{"compound": "ZrRhZn", "space_group": "P6̄2m, no. 189", "method": "DFT-r2SCAN", "Zn quadrupolar coupling constant CQ (absolute value) [MHz]": 7.47, "position of the highest-frequency peak in the zinc NQR spectrum [MHz]": 2.24}
{"compound": "RaGd2PtO5", "space_group": "P4/mbm", "method": "DFT-r2SCAN", "spacing between the uppermost valence band and the next one of like spin [eV]": 0.00}
{"compound": "KLiSi₂O₅", "space_group": "P2₁, no. 4", "method": "DFT-r2SCAN", "highest thickness-shear piezoelectric coupling K² [%]": 1.2, "maximum effective transverse piezoelectric stress constant of a clamped thin film [C m⁻²]": 0.19, "max. energy harvesting FoM [GPa]": 0.59}
{"compound": "P63/mmc BN(0001) on I-42d CuInS2(101)", "method": "r2SCAN+rVV10 with HSE06 band edges", "valence band discontinuity ΔEv (positive if higher in BN) [eV]": -1.26, "conduction band discontinuity ΔEc (positive if higher in BN) [eV]": 3.07}
{"compound": "CaO₃", "space_group": "Aea2, no. 41", "method": "DFT-r2SCAN", "theoretical Eg [eV]": 2.90}
{"compound": "CaSiTeO₆", "space_group": "P312, no. 149", "system": "temperature: 300", "method": "Boltzmann equation in PET-MAD, on a structure that the potential relaxed and DFT didn't", "off-diagonal share of the lattice thermal conductivity at 300 K in an MLIP-based BTE calculation [%]": 1.18, "fractional four-phonon scattering rate Γ4/Γ_tot of heat-carrying phonons at 300 K from the Boltzmann transport equation (BTE) using an ML interatomic potential [%]": 3.0, "MFP below which phonons contribute 50% of κ_lat at 300 K (ML potential, BTE) [nm]": 45.5, "lattice thermal conductivity along the a axis at 300 K from the Boltzmann transport equation with a machine learning interatomic potential [W m⁻¹ K⁻¹]": 17.43, "bb component of the lattice thermal conductivity tensor at 300 K (BTE with MLIP force constants) [W m⁻¹ K⁻¹]": 17.43, "κL along c at 300 K (MLIP-BTE) [W m⁻¹ K⁻¹]": 6.66}
{"compound": "Ca₃Pd₂Au", "space_group": "P4/mmm, no. 123", "system": "(110) slab, 4.9-Å-thick slab", "method": "DFT-HSE06", "average DOS within approximately ±0.2 eV of the Fermi level [states/eV per atom]": 0.384}
{"compound": "zinc-blende BeS", "space_group": "F4̄3m, no. 216", "system": "+2% biaxial strain in (110), no Poisson relaxation", "method": "GW (G₀W₀@PBEsol)", "theoretical lowest direct bandgap [eV]": 6.680}
{"compound": "MgSiN₂(100)/AlGaN₂(010) [wurtzite (10-10)] stack", "method": "r2SCAN+rVV10", "work of separation [J/m2]": 4.15, "shortest film–substrate distance [Å]": 1.80, "interface dipole potential step ΔV [eV]": -0.73}
{"compound": "Rb2GeF6", "space_group": "P-3m1", "method": "r2SCAN+D3(BJ)", "single-crystal elastic constant C44 [GPa]": 16.90, "νH": 0.277, "vL (polycrystal) [km/s]": 3.669, "transverse wave speed cT in a polycrystalline solid [km/s]": 2.038, "elastic Debye temperature θD [K]": 272.4}
{"compound": "C₆H₁₁AuCl₂S₃", "space_group": "P2₁2₁2₁, no. 19", "system": "under uniaxial strain of +1% in the [001] direction", "experimental value": "unstrained C6H11AuCl2S3 (P212121): volume = 12.47 Å³/atom (173 K, diffraction)", "method": "PET-OMat-S+D3(BJ) (machine-learned potential)", "atomic volume [Å³ per atom]": 12.1}
{"compound": "SnC5ONH4SCl", "space_group": "P-1", "method": "r2SCAN+rVV10 shifted to the HSE06 gap", "photon energy hν at the 1 per micron onset of direct absorption [eV]": 3.45, "theoretical absorption edge offset above Eg [eV]": 0.12, "photon energy hν at the 10 per micron onset of direct absorption [eV]": 3.70, "optical absorption coefficient for vertical transitions at a wavelength of 589 nm [per μm]": 0.00, "photovoltaic efficiency limit of a 0.5 μm film from direct optical transitions [%]": 1.4}